Simulation summary

Formula  Space group  System  Functional  Mean atomic volume [A^3/atom]  experimental value
monoclinic V₆C₅  C2/m  -  r2SCAN meta-GGA  9.7  V6C5 (P3112): volume 9.79 Å³/atom (diffraction)
YHTe  P-6m2  -  DFT (PBE)  19.6  -
thorium monotelluride  Fm-3m  -  r2SCAN meta-GGA  31.6  ThTe (Pm-3m): volume 27.96 Å³/atom (diffraction)
wurtzite beryllium sulphide  -  -  PET-OMat-S (machine-learned potential)  14.5  -
Ti4Re2Hg  P4/nmm  -  r2SCAN+rVV10  16.4  -
rock salt titanium mononitride  Fm-3m  10 GPa  SCAN  9.2  TiN (Fm-3m) at ambient pressure: volume 9.51 Å³/atom (diffraction)
Hf₆TlBi  Fm-3m  -  r2SCAN meta-GGA  22.0  -
ScInN2  R-3m  -2.4% biaxial strain in the (10-10) plane  MACE-MPA-0 (machine-learned potential)  11.8  -
LiBaPd  P4/nmm  -  r2SCAN meta-GGA  26.1  -
Cs2Li2ZrTe4  C2/m  -  DFT (PBEsol)  32.2  -
PtIrO₄  P2/m  -  r2SCAN meta-GGA  10.7  -
La9Ni  P-6m2  -  DFT (PBE)  34.9  -
LaSbF8  Cccm  -  r2SCAN meta-GGA  17.9  -
Ti₇Pt₂B₁₀  Cmmm  -  DFT (PBE)  10.1  -
potassium hexatitanate  C2/m  -  r2SCAN meta-GGA  13.8  -
LaInTe2  R-3m  -  HSE06 hybrid DFT  37.5  -
potassium tetraperoxotantalate(V)  I-42m  -  r2SCAN meta-GGA  15.0  -
Sr₂SbBr  R-3m  -  r2SCAN+rVV10  36.1  -
ScInYN₃  P3m1  -  rSCAN  12.9  -
strontium molybdate(VI)  F-43m  -  r2SCAN meta-GGA  36.5  SrMoO4 (I41/a): volume 14.59 Å³/atom (diffraction)
SnGe₆C  P3m1  +3% uniaxial deformation along [0001]  DFT (PBEsol)  21.6  -
NiGe₃P₄  P-43m  -  r2SCAN meta-GGA  18.9  -
KCO3  P-1  -  r2SCAN meta-GGA  15.6  KCO3 (P21/c): volume 14.96 Å³/atom (diffraction)
ScHI  R-3m  -  vdW-DF3-opt2  19.7  -
LaMg₂Ag  F-43m  -  r2SCAN meta-GGA  24.6  -
LuReO₂N₂  Cmcm  -  DFT (PBE)  15.8  -
metallic lithium  Fm-3m  -  DFT (PBEsol)  20.2  volume 21.35 Å³/atom (diffraction)
MgGeO2(OH)2  Pm  -  r2SCAN+rVV10  7.8  -
hexagonal gallium(III) nitride  -  -  Tersoff (force field)  11.4  volume 11.52 Å³/atom (diffraction)
Ga₃Po₂Br₅  P1  -  r2SCAN+rVV10  33.3  -
beta-HgS  F-43m  -  DFT (PBEsol)  25.5  volume 25.05 Å³/atom (diffraction)
Li5CuO3  Imm2  -  r2SCANh  8.4  -